{"compound": "intermetallic TaW2", "space_group": "No. 194", "method": "vdW-DF-C09", "calculated band gap [eV]": 0.0}
{"compound": "Li4CuNCl2", "space_group": "Immm", "method": "HSE12s", "calculated smallest direct gap [eV]": 2.729, "hole mass (harmonic mean over directions) [m_e]": 1.173}
{"compound": "tin molybdenum oxide (SnMoO2)", "space_group": "No. 13", "method": "r2SCAN+U+rVV10", "volume [Å³ per atom]": 15}
{"compound": "melt-quenched amorphous Ta0.71Ni0.18Ti0.11", "method": "DFT-r2SCAN", "remark": "a learned potential made the glass", "Kubo-Greenwood resistivity at 300 K [μΩ cm]": 152}
{"compound": "amorphous Si28Ge19Se40S13", "method": "r2SCAN+rVV10", "remark": "a learned potential made the glass", "mean Born charge (Ge) [e]": 1.25, "mean Born charge (S) [e]": -1.61, "mean Born charge (Se) [e]": -1.40, "mean Born charge (Si) [e]": 1.90}
{"compound": "Co3Zn5", "space_group": "Cmmm", "method": "DFT-r2SCAN", "interband ε2 (3 eV)": 15, "interband ε2 (5 eV)": 10}
{"compound": "CaF2-type platinum dialuminide", "method": "MEAM (force field)", "volume [Å³ per atom]": 18, "expt.": "volume 17.20 Å³/atom (diffraction)"}
{"compound": "intermetallic Pt2Zn", "space_group": "No. 194", "method": "DFT-r2SCAN", "energy of formation [eV per atom]": -0.3}
{"compound": "Fd-3m ZnGa2O4(100) on Fd-3m Si(100)", "method": "r2SCAN+rVV10", "work of separation [J/m²]": 2.39, "shortest distance across [Å]": 1.66, "interface dipole [eV]": 1.09}
{"compound": "intermetallic CaLaZn", "space_group": "No. 107", "method": "vdW-DF-C09", "calculated band gap [eV]": 0.0}
{"compound": "ZrSiTe4", "space_group": "No. 36", "method": "r2SCAN and r2SCAN+rVV10", "highest polar longitudinal frequency [cm-1]": 351}
{"compound": "RbC9", "space_group": "P6/mmm", "method": "DFT-r2SCAN", "bulk modulus [GPa]": 93}
{"compound": "glassy Ti0.51Si0.35Ta0.14Ox", "method": "r2SCAN+rVV10", "remark": "a learned potential made the glass", "density [g/cm³]": 3.73}
{"compound": "ordered NaSe0.75S0.25", "space_group": "No. 156", "method": "DFT-r2SCAN", "field gradient Vzz (S) [×10²¹ V/m²]": 26.6, "field gradient's asymmetry (S)": 0.00, "quadrupole coupling size (S) [MHz]": 44.6, "highest NQR line (S) [MHz]": 22.3}
{"compound": "Zr2VW2ReO16", "space_group": "No. 2", "method": "r2SCAN+rVV10", "shear modulus [GPa]": 51, "Young's modulus [GPa]": 133}
{"compound": "strontium calcium niobium oxide (Sr2CaNbO6)", "space_group": "No. 12", "method": "DFT-r2SCAN", "density [g/cm³]": 4.66}
{"compound": "intermetallic PaPdCu4", "space_group": "No. 216", "method": "DFT-r2SCAN", "states at the Fermi level [per eV per atom]": 0.63}
{"compound": "CuMgInTe3", "space_group": "C2221", "method": "r2SCAN+rVV10", "shear modulus [GPa]": 18, "Young's modulus [GPa]": 47}
{"compound": "NiGeO2", "space_group": "P1", "method": "r2SCAN+U and HSE06", "remark": "signs depend on the cell's orientation", "piezoelectric strain coefficient (d21) [pC/N]": -2.7, "piezoelectric strain coefficient (d22) [pC/N]": -11.0, "piezoelectric strain coefficient (d23) [pC/N]": -33.2, "piezoelectric strain coefficient (d24) [pC/N]": 18.5, "piezoelectric strain coefficient (d25) [pC/N]": -57.1, "piezoelectric strain coefficient (d26) [pC/N]": 26.6}
{"compound": "intermetallic MgVPt2", "space_group": "No. 123", "method": "DFT-r2SCAN", "plasma frequency [eV]": 3.58, "rms Fermi velocity [×10⁵ m/s]": 4.23, "resistivity times mean free path [×10⁻¹⁶ Ω m²]": 18.0, "lowest plasma frequency [eV]": 3.44, "highest plasma frequency [eV]": 3.65, "resistivity times mean free path along best axis [×10⁻¹⁶ Ω m²]": 17.4}
{"compound": "calcium lanthanum germanide (Ca3LaGe2)", "space_group": "No. 26", "system": "(1 1 0)-oriented surface, 4.2 Å film", "method": "r2SCAN+D3(BJ)-ATM", "remark": "doubtful: it includes the strain energy of another functional's geometry", "surface energy [J/m²]": 0.8}
{"compound": "LiNbO3-type LiOsO3", "space_group": "R3c", "method": "DFT-r2SCAN", "field gradient Vzz (Li) [×10²¹ V/m²]": 0.138, "field gradient's asymmetry (Li)": 0.00, "quadrupole coupling size (Li) [MHz]": 0.133, "highest NQR line (Li) [MHz]": 0.066, "field gradient Vzz (O) [×10²¹ V/m²]": 8.54, "field gradient's asymmetry (O)": 0.21}
{"compound": "intermetallic Lu5Pb3", "space_group": "No. 193", "method": "DFT-r2SCAN", "volume [Å³ per atom]": 27}
{"compound": "ordered InAs0.5P0.5", "space_group": "No. 115", "system": "point defect H_i, in the growth that favours it most", "method": "r2SCAN+rVV10 with HSE06 band edges", "formation energy with Fermi level at valence band top (charge +1) [eV]": 0.92, "formation energy with Fermi level at valence band top (charge 0) [eV]": 1.80, "formation energy with Fermi level at valence band top (charge -1) [eV]": 2.92}
{"compound": "glassy S0.4Sb0.32As0.28", "method": "DFT-r2SCAN", "remark": "a learned potential made the glass", "static dielectric constant": 18.957}
{"compound": "barium bismuth ruthenium oxide (Ba3Bi2RuO9)", "space_group": "No. 2", "method": "DFT-r2SCAN", "energy above hull [meV/atom]": 2, "cohesive energy [eV/atom]": 4.86, "density [g/cm³]": 7.59, "formation energy with spin-orbit coupling [eV/atom]": -1.961}
{"compound": "francium rubidium nickel fluoride (Fr2RbNiF6)", "space_group": "No. 139", "method": "r2SCAN+U", "mean electron mass [electron masses]": 4.90}
{"compound": "calcium bismuth ruthenium oxide (CaBi2RuO8)", "space_group": "No. 10", "system": "at 300 K", "method": "DFT-r2SCAN", "cubic forces at classical thermal displacements percent of harmonic": 16, "four phonon percent of heat carrying phonons scattering": 15, "tunnelling percent of conductivity": 9}
{"compound": "ferruccite (NaBF4)", "space_group": "Cmcm", "method": "DFT-r2SCAN", "mean Bader charge (Na) [e]": 0.92, "mean Bader charge (B) [e]": 2.52, "mean Bader charge (F) [e]": -0.86}
{"compound": "strontium platinum oxide (Sr3PtO4)", "space_group": "No. 139", "method": "DFT-HSE06", "mean electron mass [electron masses]": 0.72}
{"compound": "potassium yttrium vanadium bromide (KYVBr6)", "space_group": "No. 163", "method": "r2SCAN+U+rVV10", "electron mass (in the ab plane) [m_e]": 7.5, "electron mass (along c) [m_e]": 17}
{"compound": "Ni2O(BO3)", "space_group": "No. 62", "method": "r2SCAN+U and HSE06", "strongest infrared line [cm-1]": 1310, "strongest infrared line's intensity [km/mol]": 1467, "total infrared intensity [km/mol]": 5714, "highest polar longitudinal frequency [cm-1]": 1383}